DFT results

Cs2NaAgCl6 (space group Fm-3m)
functional: HSE06
maximum on-site magnetic moment: 0.64 μ_B
magnetic polarization J: 0.00 T
energy advantage of parallel spin alignment over the best alternative arrangement: -23 meV per magnetic atom

Na2NiS2 (space group Ibam)
functional: r²SCAN+rVV10
maximum on-site magnetic moment: 1.25 μ_B
magnetic polarization J: 0.00 T
energy advantage of parallel spin alignment over the best alternative arrangement: -52 meV per magnetic atom

Ba2MnSi2O7 (space group P-421m)
functional: r2SCAN
remark: the magnetic order is undecided
maximum on-site magnetic moment: 4.02 μ_B
magnetic polarization J: 0.00 T
energy advantage of parallel spin alignment over the best alternative arrangement: -3 meV per magnetic atom
measured: ordered moment 4.1 μB (powder, for Mn, neutron diffraction at 0.53 TN)

MnNiRh3Ga3 (space group R-3m)
functional: PBE
maximum on-site magnetic moment: 3.59 μ_B
magnetic polarization J: 0.00 T
absolute DOS spin polarization at EF: 0.0 %
energy advantage of parallel spin alignment over the best alternative arrangement: -67.4 meV per magnetic atom

LiCoFe4O8 (space group F-43m)
functional: r²SCAN+U
maximum on-site magnetic moment: 3.92 μ_B
magnetic polarization J: 1.27 T
absolute DOS spin polarization at EF: 100 %
energy advantage of parallel spin alignment over the best alternative arrangement: -85.3 meV per magnetic atom

CoO2 (space group R-3m)
functional: r²SCAN+U+rVV10
maximum on-site magnetic moment: 1.04 μ_B
magnetic polarization J: 0.00 T
energy advantage of parallel spin alignment over the best alternative arrangement: -19 meV per magnetic atom

TcBr4 (technetium tetrabromide) (space group I4/mmm)
functional: r²SCAN+rVV10
maximum on-site magnetic moment: 2.27 μ_B
magnetic polarization J: 0.25 T
absolute DOS spin polarization at EF: 100 %
energy advantage of parallel spin alignment over the best alternative arrangement: 56 meV per magnetic atom

MnIrAl2 (space group P4/mmm)
functional: r2SCAN
maximum on-site magnetic moment: 2.91 μ_B
magnetic polarization J: 0.57 T
absolute DOS spin polarization at EF: 24 %
energy advantage of parallel spin alignment over the best alternative arrangement: 23 meV per magnetic atom

AgHgMnI5 (space group P21)
functional: r²SCAN+rVV10
maximum on-site magnetic moment: 4.46 μ_B
magnetic polarization J: 0.00 T
energy advantage of parallel spin alignment over the best alternative arrangement: -31 meV per magnetic atom

CrRhSbO6 (space group P42nm)
functional: r²SCAN+U
maximum on-site magnetic moment: 2.30 μ_B
magnetic polarization J: 0.24 T
energy advantage of parallel spin alignment over the best alternative arrangement: 39 meV per magnetic atom

Ba2AuIrO6 (space group I4/m)
functional: r2SCAN
maximum on-site magnetic moment: 0.82 μ_B
magnetic polarization J: 0.00 T
energy advantage of parallel spin alignment over the best alternative arrangement: -22 meV per magnetic atom

Tl2RuF6 (space group C2/m)
functional: r2SCAN
maximum on-site magnetic moment: 1.15 μ_B
magnetic polarization J: 0.00 T
energy advantage of parallel spin alignment over the best alternative arrangement: -1 meV per magnetic atom